At the rVV10 level, C10Br8N2 [P21/c] (remark: doubtful) shows a hole effective mass (harmonic mean over directions) of 3.297 m_e.

At the r2SCAN+rVV10 with HSE06 band edges level, Vac$_{\mathrm{Te}}$ in Be$_{2}$MgTe$_{3}$ [No. 9] (at (0.36, 0.23, 0.63), Wyckoff 4a) (remark: further charges may be stable) shows a trap level E$_{t}$ − E$_{v}$ (-/2-) of 2.44 eV and a trap depth E$_{c}$ − E$_{t}$ (-/2-) of 0.32 eV.

At the r²SCAN level, Sn$_{3}$ZnPt$_{12}$ [No. 123] shows an EFG V$_{zz}$ (Zn) of -0.08 ×10²¹ V/m², an EFG asymmetry (Zn) of 0.00, an abs(C$_{Q}$) for Zn of 0.245 MHz and a maximum zinc nuclear quadrupole resonance (NQR) frequency of 0.074 MHz.

According to r2SCAN+U and HSE06, TiVO4 [Cm] has an elastic modulus c$_{44}$ of 61.2 GPa, an elastic modulus c$_{55}$ of 76.5 GPa, an elastic modulus c$_{66}$ of 37.7 GPa, an elastic modulus c$_{15}$ of -18.0 GPa, an elastic modulus c$_{25}$ of 1.6 GPa and an elastic modulus c$_{35}$ of -9.6 GPa.

According to r²SCAN, SrMg8Al4 [I4/mmm] has a shortest Al–Al distance of 2.85 Å, a closest Mg–Al contact distance of 2.90 Å, a shortest Mg–Mg distance of 2.95 Å and a closest Sr–Mg contact distance of 3.53 Å.

At the r²SCAN level, Al$_{2}$Ir$_{2}$NiCoV$_{2}$ [No. 115] shows a ρ × λ (worst axis) of 22.8 ×10⁻¹⁶ Ω m² and a spin polarization of the current of 32 %.

According to r2SCAN+rVV10, IrPtTe$_{6}$ [No. 148] has a Drude plasma frequency of 3.65 eV, a v$_{F}$,rms of 6.04 ×10⁵ m/s, a figure of merit ρ$_{0λ}$ of 23.6 ×10⁻¹⁶ Ω m², a ħω_p,min of 2.82 eV, a largest principal plasma frequency of 4.89 eV and a resistivity–mean free path product along the best axis of 13.9 ×10⁻¹⁶ Ω m².

According to HSE06, MgHg3S2Se2 [R3m] (on the lattice of MgCd3S2Se2) has a calculated minimum vertical band gap of 0.466 eV.

According to r2SCAN+rVV10, Sc$_{2}$CeRb$_{3}$Te$_{6}$ [No. 12] has a V/N of 35.7 Å³/atom.

According to r2SCANh, B$_{6}$O [No. 166] has a rigidity modulus μ of the isotropic aggregate of 224 GPa, an E (polycrystalline average) of 513 GPa, an orientation-averaged Poisson's ratio of 0.145, an elastic stiffness coefficient c$_{11}$ of 628 GPa, an elastic stiffness coefficient c$_{12}$ of 129 GPa and an elastic stiffness coefficient c$_{13}$ of 48.3 GPa. Experiment gives it a shear modulus of 207 GPa (polycrystal, 99% dense, pulse-echo ultrasound) and a Young's modulus of 484 GPa (polycrystal, 99% dense, pulse-echo ultrasound).

At the r²SCAN level, a D8m W$_{5}$Si$_{3}$(112) slab shows an E$_{vac}$ − E$_{F}$ of 4.40 eV.

According to HSE06, a-Si$_{0.61}$Al$_{0.39}$O$_{1.8}$ (remark: a learned potential made the glass) has a calculated E$_{gap}$ (incl. tail states) of 5.809 eV.